Calculated properties

1. orthorhombic ScHf2CuAu2Zn3 in Amm2: r2SCAN atomic volume 17.2 Å³/atom
2. rhombohedral GaAlB3N5 in R3m, (0001) plane strained biaxially by +1.5%: LDA atomic volume 7.9 Å³/atom
3. cubic Ti7FeN2 in Fm-3m: MACE-MPA-0 (machine-learned potential) (remark: not the ground state) atomic volume 13.9 Å³/atom
4. tetragonal Cs2SeI4 in I4/mmm: PET-MAD-S 1.6 (machine-learned potential) atomic volume 51.8 Å³/atom
5. orthorhombic V7Al in Cmmm: HSE06 atomic volume 13.3 Å³/atom
6. Zr3Al in P63/mmc: HSE06 atomic volume 21.1 Å³/atom [measured: Zr3Al (Pm-3m): volume 21.18 Å³/atom (diffraction)]
7. hexagonal CuZn2Ge in P63/mmc: PBEsol atomic volume 14.9 Å³/atom
8. AuInGeSe2S2 in C2, -1.6% uniaxial strain along [100]: r2SCAN atomic volume 24.4 Å³/atom
9. cubic AgPF6 in Fm-3m: r2SCAN atomic volume 16.9 Å³/atom
10. orthorhombic CsRb2CuCl5 in Ibam: r2SCAN+rVV10 atomic volume 30.4 Å³/atom
11. hexagonal Mn2Ge in P63/mmc, (0001) plane strained biaxially by +1%: PBEsol atomic volume 12.3 Å³/atom
12. cubic HfZr3O in Pm-3m: r2SCAN atomic volume 18.6 Å³/atom
13. Pb2Sn2S3Se in Cm: PET-OMAD-S (machine-learned potential) atomic volume 25.3 Å³/atom
14. tetragonal Ca3Ag2Zn in P4/mmm: r2SCAN atomic volume 24.8 Å³/atom
15. rhombohedral Cs2K2BeAs2 in R-3m: r2SCAN+rVV10 atomic volume 37.8 Å³/atom
16. orthorhombic La3Ru3Zn8 in Immm: r2SCAN atomic volume 19.0 Å³/atom